At the r2SCAN level, rhombohedral Cs$_{2}$CaZn$_{3}$F$_{12}$ (#166) shows a formation energy relative to the convex hull of 24 meV atom⁻¹, a cohesive energy of 3.74 eV/atom, a N(E$_{F}$) of 0.27 per eV per atom, a bare electronic specific heat coefficient γ of 11.7 mJ/(mol K²) and a volumetric mass density of 4.18 g/cm³.

At the r2SCAN+rVV10 level, monoclinic Ba$_{4}$RhI$_{2}$Cl (#10) shows a formation energy relative to the convex hull of 32 meV atom⁻¹, a cohesive energy of 3.82 eV/atom, a N(E$_{F}$) of 0.62 per eV per atom, a bare electronic specific heat coefficient γ of 11.76 mJ/(mol K²), a volumetric mass density of 5.11 g/cm³ and a heat of formation with spin-orbit effects included of -1.441 eV/atom.

According to r2SCAN, Pd6In2B (Fm-3m) has a formation energy relative to the convex hull of 0.0 meV atom⁻¹, a cohesive energy of 4.48 eV/atom, a N(E$_{F}$) of 0.38 per eV per atom, a bare electronic specific heat coefficient γ of 8.10 mJ/(mol K²) and a volumetric mass density of 10.71 g/cm³.

According to r2SCAN, trigonal LaAg$_{8}$Sn$_{3}$ (#156) has a formation energy relative to the convex hull of 149 meV atom⁻¹, a cohesive energy of 3.11 eV/atom, a N(E$_{F}$) of 0.35 per eV per atom, a bare electronic specific heat coefficient γ of 9.8 mJ/(mol K²), a volumetric mass density of 8.94 g/cm³ and a heat of formation with spin-orbit effects included of -0.048 eV/atom.

At the r2SCAN level, Sc3TiNb3N8 (R-3m) shows a formation energy relative to the convex hull of 80 meV atom⁻¹, a cohesive energy of 6.64 eV/atom, a N(E$_{F}$) of 0.23 per eV per atom, a bare electronic specific heat coefficient γ of 8.2 mJ/(mol K²) and a volumetric mass density of 5.65 g/cm³.

According to r2SCAN, Ca2CuAs2 (C2/m) has a formation energy relative to the convex hull of 87 meV atom⁻¹, a cohesive energy of 3.76 eV/atom, a N(E$_{F}$) of 0.07 per eV per atom, a bare electronic specific heat coefficient γ of 0.80 mJ/(mol K²) and a volumetric mass density of 4.41 g/cm³.

According to r2SCAN, tetragonal YPtZnAl$_{2}$ (#107) has a formation energy relative to the convex hull of 58 meV atom⁻¹, a cohesive energy of 4.53 eV/atom, a N(E$_{F}$) of 0.43 per eV per atom, a bare electronic specific heat coefficient γ of 5.10 mJ/(mol K²), a volumetric mass density of 7.26 g/cm³ and a heat of formation with spin-orbit effects included of -0.839 eV/atom.

According to r2SCAN, triclinic Ba$_{2}$Cr$_{5}$S$_{10}$ (#2) has a formation energy relative to the convex hull of 32 meV atom⁻¹, a cohesive energy of 4.35 eV/atom, a N(E$_{F}$) of 0.27 per eV per atom, a bare electronic specific heat coefficient γ of 10.7 mJ/(mol K²) and a volumetric mass density of 4.13 g/cm³.

At the r2SCAN level, trigonal AlRu$_{2}$O$_{6}$ (#150) shows a formation energy relative to the convex hull of 23 meV atom⁻¹, a cohesive energy of 5.39 eV/atom, a N(E$_{F}$) of 0.17 per eV per atom, a bare electronic specific heat coefficient γ of 3.60 mJ/(mol K²) and a volumetric mass density of 6.11 g/cm³.

According to r2SCAN, hexagonal MgZr$_{4}$InN$_{2}$ (#187) has a formation energy relative to the convex hull of 49 meV atom⁻¹, a cohesive energy of 5.66 eV/atom, a N(E$_{F}$) of 0.52 per eV per atom, a bare electronic specific heat coefficient γ of 9.84 mJ/(mol K²) and a volumetric mass density of 6.20 g/cm³.

At the r2SCAN+rVV10 level, monoclinic Na$_{3}$Cr$_{2}$ZrTe$_{6}$ (#12) shows a formation energy relative to the convex hull of 36 meV atom⁻¹, a cohesive energy of 3.50 eV/atom, a N(E$_{F}$) of 0.45 per eV per atom, a bare electronic specific heat coefficient γ of 12.7 mJ/(mol K²), a volumetric mass density of 5.25 g/cm³ and a heat of formation with spin-orbit effects included of -0.839 eV/atom.

At the r2SCAN level, tetragonal La$_{2}$MgIr$_{3}$Ge$_{4}$ (#115) shows a formation energy relative to the convex hull of 44 meV atom⁻¹, a cohesive energy of 5.43 eV/atom, a N(E$_{F}$) of 0.55 per eV per atom, a bare electronic specific heat coefficient γ of 13.0 mJ/(mol K²), a volumetric mass density of 9.98 g/cm³ and a heat of formation with spin-orbit effects included of -0.779 eV/atom.

Measurements on Hg (rhombohedral A10, R-3m) find a density of 14.193 g/cm³ (234 K). Measurements on Hg (solid, R-3m) find a cohesive energy of 68 kJ/mol. Measurements on Hg (α (trigonal), R-3m) find a Sommerfeld coefficient of 1.81 mJ/(mol K²). According to r2SCAN, bcc elemental mercury (Hg) has a formation energy relative to the convex hull of 0.0 meV atom⁻¹, a cohesive energy of 0.47 eV/atom, a N(E$_{F}$) of 0.19 per eV per atom, a bare electronic specific heat coefficient γ of 0.45 mJ/(mol K²), a volumetric mass density of 12.33 g/cm³ and a heat of formation with spin-orbit effects included of 0.027 eV/atom.

At the r2SCAN level, intermetallic PrRh2Sn4 (Pnma) (remark: 4f levels left out) shows a formation energy relative to the convex hull of 0.0 meV atom⁻¹, a N(E$_{F}$) of 0.30 per eV per atom, a bare electronic specific heat coefficient γ of 4.97 mJ/(mol K²), a volumetric mass density of 9.05 g/cm³ and a heat of formation with spin-orbit effects included of -0.652 eV/atom.

According to r2SCAN, trigonal Cu$_{4}$Zn$_{3}$Al$_{2}$ (#164) has a formation energy relative to the convex hull of 36 meV atom⁻¹, a cohesive energy of 3.16 eV/atom, a N(E$_{F}$) of 0.15 per eV per atom, a bare electronic specific heat coefficient γ of 3.24 mJ/(mol K²) and a volumetric mass density of 7.28 g/cm³.

At the r2SCAN level, Ca2LaNi3Pt6 (R-3m) shows a formation energy relative to the convex hull of 30 meV atom⁻¹, a cohesive energy of 5.46 eV/atom, a N(E$_{F}$) of 0.57 per eV per atom, a bare electronic specific heat coefficient γ of 16.2 mJ/(mol K²), a volumetric mass density of 12.54 g/cm³ and a heat of formation with spin-orbit effects included of -0.772 eV/atom.

At the r2SCAN level, HoFe2Si2 (I4/mmm) shows a formation energy relative to the convex hull of 0.0 meV atom⁻¹, a N(E$_{F}$) of 0.28 per eV per atom, a bare electronic specific heat coefficient γ of 3.25 mJ/(mol K²), a volumetric mass density of 7.18 g/cm³ and a μ$_{net}$ without 4f moments of 5 μB per formula unit.

According to r2SCAN, trigonal BiPtGaO$_{6}$ (#163) has a formation energy relative to the convex hull of 87 meV atom⁻¹, a cohesive energy of 4.21 eV/atom, a N(E$_{F}$) of 0.14 per eV per atom, a bare electronic specific heat coefficient γ of 2.88 mJ/(mol K²), a volumetric mass density of 9.14 g/cm³ and a heat of formation with spin-orbit effects included of -1.079 eV/atom.

According to r2SCAN, Fe2Pt8Ag (C2/m) has a formation energy relative to the convex hull of 60 meV atom⁻¹, a cohesive energy of 5.42 eV/atom, a N(E$_{F}$) of 0.65 per eV per atom, a bare electronic specific heat coefficient γ of 16.8 mJ/(mol K²), a volumetric mass density of 17.88 g/cm³ and a heat of formation with spin-orbit effects included of -0.160 eV/atom.

At the r2SCAN level, trigonal Gd$_{2}$YN$_{3}$ (#164) shows a formation energy relative to the convex hull of 3 meV atom⁻¹, a cohesive energy of 6.26 eV/atom, a N(E$_{F}$) of 0.016 per eV per atom, a bare electronic specific heat coefficient γ of 0.24 mJ/(mol K²) and a volumetric mass density of 8.14 g/cm³.

According to r2SCAN, tetragonal La$_{2}$Rh$_{3}$AlSi$_{4}$ (#115) has a formation energy relative to the convex hull of 70 meV atom⁻¹, a cohesive energy of 5.60 eV/atom, a N(E$_{F}$) of 0.50 per eV per atom, a bare electronic specific heat coefficient γ of 11.8 mJ/(mol K²) and a volumetric mass density of 6.71 g/cm³.

According to r2SCAN+rVV10, monoclinic Ta$_{2}$RhTe$_{6}$ (#12) has a formation energy relative to the convex hull of 66 meV atom⁻¹, a cohesive energy of 4.56 eV/atom, a N(E$_{F}$) of 0.43 per eV per atom, a bare electronic specific heat coefficient γ of 9.18 mJ/(mol K²), a volumetric mass density of 8.58 g/cm³ and a heat of formation with spin-orbit effects included of -0.393 eV/atom.

At the r2SCAN level, tetragonal VPt$_{2}$Zn (#139) shows a formation energy relative to the convex hull of 53 meV atom⁻¹, a cohesive energy of 4.98 eV/atom, a N(E$_{F}$) of 0.61 per eV per atom, a bare electronic specific heat coefficient γ of 5.76 mJ/(mol K²), a volumetric mass density of 14.58 g/cm³ and a heat of formation with spin-orbit effects included of -0.588 eV/atom.

Measurements on PtTe2 (P-3m1) find a formation enthalpy of -81 kJ/mol (powder, 298.15 K, calorimetry). Measurements on PtTe2 (moncheite, P-3m1) find a density of 10.16 g/cm³. According to r2SCAN+rVV10, PtTe2 (P63mc) has a formation energy relative to the convex hull of 13 meV atom⁻¹, a cohesive energy of 4.12 eV/atom, a N(E$_{F}$) of 0.30 per eV per atom, a bare electronic specific heat coefficient γ of 2.13 mJ/(mol K²), a volumetric mass density of 9.43 g/cm³ and a heat of formation with spin-orbit effects included of -0.389 eV/atom.